We ran r2SCAN+rVV10 on monoclinic C6H8CoO4 [C2/c, monoclinic] and found that its effective DOS Nv (T = 300 K) is 3.1e+20 cm⁻³, its spacing between the uppermost valence band and the next one of like spin is 0.14 eV and its E_VBM − E_VBM(opposite spin) is 0.63 eV.
When monoclinic Ti2Ni4P3 [P2_1/m, monoclinic] is calculated with r2SCAN+rVV10, the computed VBM–CBM gap is 0.0 eV.
When MnRh7 [Fm-3m] is calculated with r2SCAN meta-GGA, the average Bader charge of Mn is 0.94 e and the average Bader charge of Rh is -0.13 e.
When monoclinic BaSeF [C2/m, monoclinic] is calculated with r2SCAN+rVV10, the hole mass along the b-axis is 0.97 m_e, the hole effective mass at 5° from the a* axis is 8.9 m_e and the mh* (5° from c) is 34 m_e.
When tetragonal K2CdGeSe4 [I-4, tetragonal] is calculated with r2SCAN meta-GGA, the volume is 31 A^3/atom.
We ran r2SCAN meta-GGA on monoclinic TlGdP4O12 [C2/c, monoclinic] and found that its absolute value of the spin moment μS at the Gd site (SOC included) is 6.87 μB and its net spin moment with SOC is 6.97 μB per formula unit.
When beta-Ge3N4 [P63/m] is calculated with r2SCAN meta-GGA, the crystal density is 5.24 g cm⁻³, the energy above the lowest-energy combination of other phases is -129 meV atom⁻¹ and the E_coh is 4.52 eV per atom. In the lab, Ge3N4 (rhombohedral, R-3) shows a density of 5.25 g/cm³ (pycnometry).
We ran r2SCAN meta-GGA on orthorhombic IrGa2Sn [Cmcm, orthorhombic] and found that its Sn 5s orbital occupancy per atom is 1.4, its occupied Sn 5s band center relative to the Fermi level is -7.44 eV, its Sn 5p orbital occupancy per atom is 2.2 and its occupied Sn 5p band center relative to the Fermi level is -4.46 eV.
We ran r2SCAN+rVV10 on triclinic ZnIn2Se2S2 [P1, triclinic] and found that its average Bader charge of Zn is 0.87 e, its average Bader charge of In is 1.23 e, its average Bader charge of Se is -0.75 e and its average Bader charge of S is -0.91 e.
We ran r2SCAN meta-GGA on B2 RuGa [Pm-3m] and found that its average self-force constant of Ru is 148 N/m and its average self-force constant of Ga is 152 N/m.
We ran HSE06 hybrid DFT on tetragonal Ba2MnSi2O7 [P4_2/mnm, tetragonal] and found that its maximum magnitude of the atomic-sphere moment μ(Mn) is 4.11 μB. When Ba2MnSi2O7 (P-421m) is measured, the ordered moment is 4.1 μB (powder, for Mn, neutron diffraction at 0.53 TN).
When orthorhombic Ba2AlGe3 [Pmm2, orthorhombic] is calculated with r2SCAN meta-GGA, the DOS at EF is 0.45 per eV per atom.
We ran r2SCAN meta-GGA on hexagonal ZrNi2Al3 [P6/mmm, hexagonal] and found that its Ni–Al nearest-neighbor distance is 2.44 Å and its Zr–Ni nearest-neighbor distance is 2.94 Å.
We ran r2SCAN+D4 on the neutral P vacancy (next to 3 Al and 1 Ga) in tetragonal ordered Ga0.125Al0.875P [P-42m, tetragonal] (64-atom cell, chemical potentials of the pure elements) and found that its formation energy E_f is 4.6 eV.
When hexagonal lithium cadmium borate [P-6, hexagonal] is calculated with r2SCAN meta-GGA, the Cd 4d orbital occupancy per atom is 9.9, the normalized first moment of the occupied Cd 4d projected density of states about the VBM is -6.67 eV, the B 2p orbital occupancy per atom is 1.1, the normalized first moment of the occupied B 2p projected density of states about the VBM is -4.45 eV, the O 2p orbital occupancy per atom is 5.1 and the normalized first moment of the occupied O 2p projected density of states about the VBM is -2.88 eV.
When tetragonal BaMgPt2Sn [I-4m2, tetragonal] is calculated with r2SCAN meta-GGA, the width of the hyperbolic region is 0.00 eV and the average interband dielectric loss factor ε″ over the 800–2500 nm band is 31.